At the HSE06 level, CaPbCdO2Cl2 (Cm) shows a calculated energy band gap of 4.0 eV.

At the r2SCAN level, Y2NiAu3Ga4 (P-4m2) shows a calculated energy band gap of 0.0 eV.

According to rev-vdW-DF2, AgSe2O5 (C2/c) (-4.5% biaxial strain in the (001) plane) has a calculated energy band gap of 0.0 eV.

At the HISS level, strontium tin oxide (Cmcm, #63) (uniaxially strained by +0.8% along [100]) shows a calculated energy band gap of 5.0 eV. In experiments on unstrained SrSnO3 (orthorhombic perovskite, Pnma), the band gap is 4.27 eV (indirect).

According to LDA, YAuAgMg (F-43m) has a calculated energy band gap of 0.0 eV.

According to HSE06, Al8 F1 O27 Ta6 (P1, #1) has a calculated energy band gap of 1.4 eV.

According to HSE06, B8 Cd3 Mg1 (P6/mmm, #191) has a calculated energy band gap of 0.0 eV.

At the r2SCAN+rVV10 level, tetragonal CsPb$_{2}$Cl$_{5}$ shows a calculated energy band gap of 4.2 eV. As measured, it has an optical gap of 4.27 eV (from a direct Tauc plot, at an unstated temperature, by optical absorption, on a thin single-crystal plate).

According to LDA, RbKCa2As2 (P4mm) has a calculated energy band gap of 1.1 eV.

At the HSE06 level, Cr1 Cs1 I6 V1 (P312, #149) shows a calculated energy band gap of 1.6 eV.

According to HSE06, La3 Pu1 S4 (C2/m, #12) has a calculated energy band gap of 0.0 eV.

According to RS-DDH, CsHI2 (I4/mcm) (-1.5% uniaxial strain along [100]) has a calculated energy band gap of 5.9 eV.